When BaAuBO3 (space group Cmcm) is calculated with DFT-r2SCAN, the net magnetization is 0.0 μB/atom.
When Sc<sub>3</sub>CoC<sub>4</sub> (space group #71) (+4.5% (001) biaxial strain) is calculated with DFT-PBEsol, the calculated VBM–CBM gap is 0.0 eV. Experiment gives unstrained Sc3CoC4 (Immm) a band gap of 0 eV (a metal, no gap).
When CdCl<sub>2</sub> (space group #58) is calculated with PW91, the static ε<sub>r</sub> is 13.
When RbNi<sub>2</sub>N (space group #227) is calculated with DFT-r2SCAN, the calculated VBM–CBM gap is 0.0 eV.
When KFe(CO<sub>3</sub>)<sub>2</sub> (space group #148) is calculated with DFT-r2SCAN, the mass per unit volume is 2.93 g/cm^3, the ΔE vs. competing phases is -57 meV per atom and the E<sub>coh</sub> is 5.45 eV per atom.
When B<sub>2</sub>AlP<sub>2</sub>Sb (space group #119) is calculated with DFT-PBEsol, the mass per unit volume is 3.901 g/cm^3, the average nearest-neighbor distance is 2.135 Å, the a-axis lattice constant is 3.558 Å, the c lattice constant is 15.62 Å and the ⟨d<sub>NN</sub>⟩ (B site, 4-fold coordination) is 2.152 Å.
We ran a learned potential, harmonic, on a structure that the potential relaxed and DFT didn't on Zr<sub>2</sub>TiTc<sub>2</sub> (space group #107) and found that its wavenumber of the lowest-lying q = 0 optical phonon computed with an ML potential (negative for an unstable mode) is 80 cm⁻¹, its highest Γ-point phonon frequency without LO-TO splitting (machine-learning potential) is 287 cm⁻¹, its lowest vibrational wavenumber among modes that double the unit cell (machine-learned force field, negative when imaginary) is 41 cm⁻¹, its frequency of the most unstable phonon mode with a machine-learned interatomic potential (negative, or 0 if all modes are stable) is 0 cm⁻¹, its MLIP maximum phonon frequency is 291 cm⁻¹ and its average phonon frequency from a machine-learning interatomic potential is 169 cm⁻¹.
We ran DFT-r2SCAN on GeS2 (space group I-42d) and found that its mass per unit volume is 3.12 g/cm^3 and its E<sub>coh</sub> is 3.66 eV per atom. In experiments on GeS2 (orthorhombic, Fdd2), the density is 3.01 g/cm³. In experiments on GeS2 (phase not stated), the cohesive energy is 3.63 eV per atom (heats of formation).
We ran DFT-PBE on SnO<sub>2</sub> (space group #9) and found that its average volume per atom is 23 Å³ per atom. As measured, SnO2 (P42/mnm) has a volume of 11.91 Å³/atom (diffraction).
We ran DFT-PBEsol on CaCuP (space group P63/mmc) and found that its ΔE<sub>f</sub> is -0.9 eV per atom.
We ran DFT-r2SCAN on RbCu<sub>4</sub>As<sub>2</sub> (space group #166) (nonmagnetic calculation) and found that its mass per unit volume is 6.24 g/cm^3, its E<sub>coh</sub> is 3.36 eV per atom and its total DOS at the Fermi energy is 0.28 per eV per atom.
We ran DFT (LDA) on AlB2-type HfB<sub>2</sub> (space group #191) and found that its single-crystal elastic constant C33 is 497.0 GPa, its single-crystal elastic constant C44 is 288.6 GPa, its ν<sub>H</sub> is 0.140, its polycrystalline P-wave velocity is 7.368 km/s, its polycrystalline shear wave velocity is 4.768 km/s and its Debye temperature from elastic constants is 734.0 K. In the lab, it shows a Poisson's ratio of 0.118 and a Debye temperature of 499 K (calorimetric, low-temperature heat capacity).